First-principles data

Within DFT (r2SCAN), SrPd2SnSi (space group P4/nmm) is found to have a SC gap of 0.34 meV, a relative spread of the superconducting gap of 120 %, a superconducting London penetration depth of 54 nm, a coherence length of 230 nm, a phonon-enhanced Sommerfeld coefficient of 9.0 mJ/(K² mol of formula units) and a spin-summed density of states at the Fermi energy of 0.45 per eV per atom.

A native vanadium interstitial in scheelite-type YVO4 was studied in r²SCAN with HSE06 band edges, where its (+2/+1) defect level above the top of the valence band equals 2.68 eV, its (+2/+1) defect level below the bottom of the conduction band equals 1.72 eV, its (+1/0) defect level above the top of the valence band equals 3.09 eV, its (+1/0) defect level below the bottom of the conduction band equals 1.31 eV, its (0/-1) defect level above the top of the valence band equals 3.72 eV and its (0/-1) defect level below the bottom of the conduction band equals 0.68 eV.

Within r²SCAN+rVV10, cubic Ag(110) on rhombohedral SrZrN2(10-14) is found to have a shortest interfacial contact distance of 2.33 angstrom and an interface dipole potential step ΔV of 1.84 eV.

GeO2 (space group C2/m) (+0.5% uniaxial strain along [001]) was studied in hybrid DFT (HSE06), where its computed lowest direct band-gap energy E_dir equals 5.589 eV, its energy relative to the unstrained structure equals 0.048 meV per atom and its uniaxial stress (tension positive) equals 0.135 GPa. Experiment gives unstrained GeO2 (rutile, P42/mnm) a band gap of 4.68 eV (10 K, optical absorption).

Within hybrid DFT (HSE06), electrons in LiHoGe (space group P-62m) is found to have a thermopower at 300 K for a doping level of 1e+18 cm⁻³ of -32 uV/K, a thermopower at 300 K for a doping level of 1e+19 cm⁻³ of -33 uV/K, a thermopower at 300 K for a doping level of 1e+20 cm⁻³ of -37 uV/K and a thermopower at 300 K for a doping level of 1e+21 cm⁻³ of -11 uV/K.

CrAu2 (space group Pnma) (at 3 GPa) was studied in hybrid DFT (HSE06), where its net magnetic moment μ equals 0.00 μB/atom.

Ga2Te3 (space group Cc) was studied in Boltzmann equation in the hybrid HSE06, where its relative coherence contribution to the lattice thermal conductivity at 300 K (BTE, HSE06) equals 1.97 %, its highest-to-lowest directional ratio of lattice thermal conductivity κl at 300 K obtained by solving the BTE with HSE06 equals 1.45, its lattice contribution to the thermal conductivity at 300 K, minimized over direction (Boltzmann equation, HSE06 hybrid functional) equals 2.45 W/m·K, its mean relative phonon linewidth at 300 K (BTE, HSE06) equals 1.19 % and its average lattice thermal conductivity at 300 K (HSE06) equals 2.97 W/m·K. As measured, Ga2Te3 (zinc-blende, F-43m) has a thermal conductivity of 0.5 W/(m K) (polycrystal, approximate, nearly temperature independent, fully dense, with vacancy planes).

ordered Ga0.5Al0.25In0.25As0.75Sb0.25 (space group Cm) (-1% (100) biaxial strain) was studied in DFT-PBEsol, where its softest optical mode frequency at q = 0 (negative if unstable) equals 56.76 cm^-1.

Within r²SCAN+rVV10 with HSE06 band edges, Ge incorporated on the P sublattice in BaP3 (space group C2/m) (Wyck. 4i, x/a = 0.41, y/b = 0, z/c = 0.02) is found to have a number of unpaired electrons per defect of charge +1 of 0.00, a number of unpaired electrons per defect of charge 0 of 1 and a number of unpaired electrons per defect of charge -1 of 0.00.

Within PBEsol+SOC, CoPdNi2 (space group P4/mmm) is found to have a DOS within ~0.2 eV of EF of 1.128 states/eV per atom, a highest spin moment of any atom of 1.778 μ_B and a maximum absolute m_orb over all atomic sites of 0.079 μ_B.

Within G0W0 from HSE06, MgP4 (space group P2_1/c) is found to have a min. Eg^dir (G0W0, HSE06 start) of 1.65 eV and a minimum direct gap minus fundamental gap (G0W0 on HSE06) of 0.13 eV.

Li2ScF5 (space group Immm) (at 6 GPa) was studied in hybrid DFT (HSE06), where its unit-cell parameter a equals 3.857 angstrom, its unit-cell parameter b equals 5.066 angstrom, its unit-cell parameter c equals 9.780 angstrom, its ρ equals 2.673 g/cm3, its ⟨dNN⟩ equals 1.904 angstrom and its average nearest-neighbor distance at the 9-coordinate Li site equals 2.502 angstrom.

CaYCo4Ge4 (space group P4/mmm) was studied in DFT (r2SCAN), where its imaginary part of the interband dielectric function at 0.5 eV equals 43, its imaginary part of the interband dielectric function at 0.75 eV equals 29, its imaginary part of the interband dielectric function at 1 eV equals 32, its imaginary part of the interband dielectric function at 1.25 eV equals 27, its imaginary part of the interband dielectric function at 1.5 eV equals 19 and its imaginary part of the interband dielectric function at 2 eV equals 12.

Within HSE06+SOC, mobile holes (h⁺) in Y4AgBiS8 (space group R3m) is found to have a (S²σ/τ)_max at T = 300 K of 9.8 ×10¹⁰ W/(m K² s), a (S²σ/τ)_max at T = 600 K of 21 ×10¹⁰ W/(m K² s) and a (S²σ/τ)_max at T = 900 K of 26 ×10¹⁰ W/(m K² s).

the orthorhombic BaCO3(100)/rhombohedral ZnTiO3(0001) heterojunction was studied in r²SCAN+rVV10 with HSE06 band edges, where its valence band offset (BaCO3 relative to ZnTiO3) equals 0.397 eV and its conduction band offset (BaCO3 relative to ZnTiO3) equals 1.90 eV.

Within DFT (r2SCAN), Cs2GaH3P4O14 (space group P2_1/c) is found to have a splitting of the top two valence bands of 0.00 eV.

ZrTa3Ru4 (space group Pmmm) was studied in DFT (r2SCAN), where its density of states at the Fermi energy equals 0.76 per eV per atom.

RbBaInMoO6 (space group F-43m) was studied in r²SCANh, where its computed electronic band gap equals 3.48 eV.

Ba3PdAs4 (space group Immm) was studied in hybrid DFT (HSE06), where its computed electronic band gap equals 0.20 eV.

LiSr2AgO4 (space group P4/mmm) was studied in HSE03+SOC, where its softest optical mode frequency at q = 0 (negative if unstable) equals 95.25 cm^-1.

Bi3Mn4O12(NO3) (space group P312) was studied in r²SCAN+U+rVV10, where its average on-site force constant of Bi equals 201 N/m, its average on-site force constant of Mn equals 475 N/m, its average on-site force constant of N equals 906 N/m and its average on-site force constant of O equals 253 N/m.

ordered NaGaTe1.5Se0.5 (space group C2) was studied in r²SCAN+rVV10, where its computed lowest direct energy gap with spin–orbit effects equals 1.94 eV.

CdS (space group C2) was studied in rVV10, where its highest phonon frequency at q = 0 for the cell used in the calculation equals 292.1 cm^-1.

Within DFT (r2SCAN), Cd5Hg2S7 (space group R3m) is found to have a mean atomic volume of 25.7 Å^3/atom.

Within DFT (r2SCAN), costibite (CoSbS) is found to have a D(EF) with spin-orbit interaction of 0.04 per eV per atom.

Within DFT (r2SCAN), MgAuF6 (space group C2/c) is found to have a max. atomic-sphere spin moment ms of 0.42 μ_B, a mean spin-splitting energy over the uppermost 1 eV of the occupied bands of 0.012 eV, an avg. spin splitting (CBM to CBM + 1 eV) of 0.034 eV and an E(best non-AM order) − E(best AM order) of 0.0 meV per magnetic atom.

Sr3WO6 (space group Cc) was studied in DFT (r2SCAN), where its computed minimum vertical gap between the valence and conduction bands equals 3.55 eV and its computed electronic band gap Eg with SOC included equals 3.48 eV.

Within r²SCAN with HSE06 band edges, F incorporated on the O sublattice in YAP (YAlO3) (Wyckoff position 8d at (0.21, 0.54, 0.71)) is found to have a (+1/0) defect level above the top of the valence band of 6.50 eV and a (+1/0) defect level below the bottom of the conduction band of 0.86 eV.

orthorhombic SiSe2 (temp. 600 K) was studied in r²SCAN+rVV10, where its κ_lat (c axis) equals 6.5 W/m·K.

Interstitial H in LaZnSbO (space group P4/nmm) (under the most favorable growth conditions for the defect) was studied in r²SCAN with HSE06 band edges, where its formation energy (EF = Eg/2) equals 1.75 eV.

The (100) facet of pyrolusite (MnO2) (terminated by O over Mn, from the bulk band edges) was studied in hybrid DFT (HSE06), where its conduction band minimum below the vacuum level equals 6.90 eV. In the lab, MnO2 (β, P42/mnm) shows a surface electron affinity of 5.29 eV (pyrolytic, n-type, high vacuum after heat treatment).

Within DD-RSH-CAM, Na on the Ta site in natrotantite (Na2Ta4O11) (site 6b, x/a = 0, y/b = 0, z/c = 0) is found to have a (0/-1) defect level above the top of the valence band of 2.36 eV, a (0/-1) defect level below the bottom of the conduction band of 3.84 eV, a (-1/-4) defect level above the top of the valence band of 2.68 eV and a (-1/-4) defect level below the bottom of the conduction band of 3.52 eV.